Calculated properties

We ran DFT-r2SCAN on CaCu4Sn (space group F-43m) and found that its G-modulus is 51 GPa and its elastic modulus is 131 GPa. We ran DFT-r2SCAN on AgCdGaF6 (space group P-31c) and found that its dNN(Ga–F) is 1.90 Å, its dNN(Cd–F) is 2.24 Å and its dNN(Ag–F) is 2.47 Å. We ran HSE06+D3 on cubic VN and found that its elastic modulus C33 is 732 GPa, its elastic modulus C44 is 153 GPa and its elastic modulus C66 is 153 GPa. Experimentally, VN (Fm-3m) has a C44 of 133 GPa (film, line-focus acoustic microscopy). When the (010) Cu2GeS3 surface (space group Imm2) (5.5 Å thick) is calculated with DFT-r2SCAN, the surface ionization potential (IP) is 5.0 eV. We ran r2SCAN with HSE06 band edges on v_O in scheelite-type CaSeO4 (remark: further charges may be stable) and found that its ZPL (e⁻ capture at q = +2) is 4.08 eV, its Franck–Condon relaxation energy on electron trapping by the +2 charge state is 2.95 eV, its avg. phonon energy (e⁻ capture at q = +2) is 41 meV, its lower bound on the Huang–Rhys factor S for electron capture in charge state +2 is 71.4, its classical electron capture barrier for charge state +2 is 0.11 eV and its free-to-bound emission peak (radiative electron capture, initial q = +2) is 1.13 eV. When Bi2SnTe4 (space group R-3m) is calculated with r2SCAN+rVV10, the tellurium 5s occupation number per atom is 1.8, the band center ε_5s − E_VBM of occupied Te states is -10.99 eV, the tellurium 5p occupation number per atom is 4.3 and the band center ε_5p − E_VBM of occupied Te states is -2.49 eV. When the (121) RbPO3 surface (space group Immm) is calculated with DFT-r2SCAN, the surface energy γ is 0.1 J/m². We ran r2SCAN+rVV10 on C6H6LaNO8S (space group P-1) and found that its dNN(H–O) is 0.98 Å, its dNN(H–C) is 1.08 Å, its dNN(C–O) is 1.25 Å, its dNN(N–O) is 1.30 Å, its C–C nearest-neighbor distance is 1.37 Å and its dNN(O–S) is 1.46 Å. We ran r2SCAN+rVV10 on Y6WTe2 (space group P-62m) and found that its ε′(633 nm) is -4.9 and its imaginary part of the dielectric function at 633 nm is 20. We ran DFT-r2SCAN on PrRhC2 (space group Amm2) and found that its elastic constant C11 is 190 GPa, its elastic constant C12 is 81.7 GPa, its elastic constant C13 is 78.5 GPa, its elastic constant C22 is 309 GPa, its elastic constant C23 is 164 GPa and its elastic constant C33 is 281 GPa. When Zr11VO24 (space group P1) is calculated with r2SCAN+U, the upper-bound estimate of the polarization reversal barrier Eb is 201 meV per atom. We ran DFT-r2SCAN on NaMgIrH6 (space group P-43m) and found that its hull distance is 0.0 meV per atom, its cohesive energy Ec is 3.13 eV per atom, its density is 5.02 g/cm³ and its formation energy per atom including spin-orbit coupling is -0.470 eV per atom. We ran vdW-DF3-opt2 on ordered Cd0.5Hg0.5Se (space group P-4m2) (superlattice with 1/1 periodicity) and found that its modulus of rigidity (Hill average) is 12.79 GPa, its Hill-averaged Young's modulus is 35.22 GPa, its isotropic Poisson ratio (VRH) is 0.377, its polycrystalline longitudinal elastic wave velocity vl is 3.121 km s⁻¹, its polycrystalline shear wave velocity is 1.389 km s⁻¹ and its elastic Debye temperature θD is 151.0 K. When malayaite (CaSnSiO5) is calculated with r2SCANh (remark: without LO-TO splitting), the highest-frequency Γ mode without LO–TO splitting is 974 cm⁻¹. When ε-Co (space group P4132) (-3.6% equibiaxial strain in (001), other strain components zero) is calculated with PBEsol+DMFT, the largest long-lived d-shell local moment in the paramagnetic state is 0.653 μ_B, the maximum equal-time d-shell moment is 1.572 μ_B and the mass enhancement factor is 1.908. We ran MACE-MPA-0 (machine-learned potential) on B6P (space group R-3m) and found that its volume is 9 Å^3/atom. When holes in Sr(PF6)F (space group P-1) is calculated with HSE06 with spin–orbit coupling, the thermopower at 600 K for a doping level of 1e+18 cm⁻³ is 740 uV/K, the thermopower at 600 K for a doping level of 1e+19 cm⁻³ is 541 uV/K, the thermopower at 600 K for a doping level of 1e+20 cm⁻³ is 342 uV/K and the thermopower at 600 K for a doping level of 1e+21 cm⁻³ is 139 uV/K. We ran r2SCAN+rVV10 on amorphous Sn54Hf26Si12W8 oxide (remark: a learned potential made the glass; this method failed its lab check; its conductivities tend to be low) and found that its Allen–Feldman thermal conductivity κAF at room temperature is 0.674 W/m·K and its 300 K thermal diffusivity is 0.291 mm²/s. We ran DFT-r2SCAN on Ca3SnF2 (space group Cmcm) and found that its splitting of the top two valence bands is 0.02 eV. We ran DFT-r2SCAN on Ag3Se2 (space group C2/m) and found that its ⟨V_Bader⟩(Ag) is 17.9 Å^3 and its ⟨V_Bader⟩(Se) is 24.1 Å^3. We ran DFT-r2SCAN on ZrVSn (space group P4/nmm) and found that its EFG Vzz (Zr) is -2.24 ×10²¹ V/m², its asymmetry parameter of the electric field gradient at Zr is 0.00, its magnitude of e²qQ/h at the Zr site is 9.53 MHz, its highest ν_NQR(Zr) is 2.86 MHz, its EFG Vzz (V) is -0.95 ×10²¹ V/m² and its asymmetry parameter of the electric field gradient at V is 0.00. When ordered Hf0.75Zr0.25Se2 (space group P2/m) is calculated with DFT-r2SCAN, the ΔHf is -1.4 eV per atom. We ran r2SCAN with HSE06 band edges on W_N in YWN3 (space group C2/c) (crystallographic site 8f, atomic coordinates (0.13, 0.24, 0.15)) (remark: further charges may be stable) and found that its ZPL energy for hole capture by the +1 charge state is 1.86 eV, its reorganisation energy λ for hole capture by a centre of charge +1 is 0.38 eV, its mean phonon energy of the q → q + 1 hole-capture transition with q = +1 is 67 meV, its classical activation barrier to radiationless hole capture at a centre of charge +1 is 1.45 eV, its luminescence peak if a centre of charge +1 captures a hole radiatively is 1.48 eV and its luminescence band width at room temperature for capture of a hole by the defect with charge +1 is 0.40 eV. When the (0001) MnCoGe surface (space group P3m1) (Mn termination above Co) is calculated with DFT-r2SCAN, the work function is 2.9 eV.